Simulation summary

When rhombohedral BFO (space group R3c) is calculated with r²SCAN+U, the atomic volume is 12.5 Å^3/atom. In experiments on BiFeO3 (R3c), the volume is 12.46 Å³/atom (298 K, diffraction).
We ran r2SCAN on MnHgBeTe$_{3}$ (space group Imm2) (remark: not the ground state) and found that its lowest ω$_{opt}$(Γ) (< 0 if imaginary) is 26.13 cm-1.
We ran r²SCAN + spin-orbit coupling on C13H17BO3 (space group P-1) and found that its SOC-induced valence-band spin splitting is 0.00 meV, its valence-band spin-splitting constant is 0.00 eV Å, its SOC-induced conduction-band spin splitting is 0.00 meV and its linear spin-splitting coefficient of the conduction band is 0.00 eV Å.
We ran r²SCAN+rVV10 on SnTl$_{2}$Te$_{3}$ (space group Pnma) and found that its atomic volume is 33.8 Å^3/atom.
When HgZnO2 (space group R-3m) is calculated with r2SCAN, the static ε$_{r}$ is 11.1.
When a $\mathrm{Mg_{Li}}$ center in lithium aluminum telluride (space group I$\bar{4}$2d) (in the growth limit that most favours this defect) is calculated with r²SCAN+rVV10 with HSE06 band edges, the energy of defect formation with the Fermi level at the gap centre is 0.27 eV.
When the (10$\bar{1}$) facet of IrY$_{4}$Te$_{2}$Se (space group P2/m) (Y$_{2}$IrTe-terminated, with Y beneath) is calculated with r²SCAN+rVV10, the electron work function is 3.61 eV.
When Sn$_{2}$RhCa$_{8}$ (space group C2/m) is calculated with r2SCAN, the absorption cross section per unit volume of a small sphere in water from 400 to 700 nm is 21 μm²/μm³ and the absorption cross section per unit volume of a small sphere in water from 700 to 1350 nm is 6.1 μm²/μm³.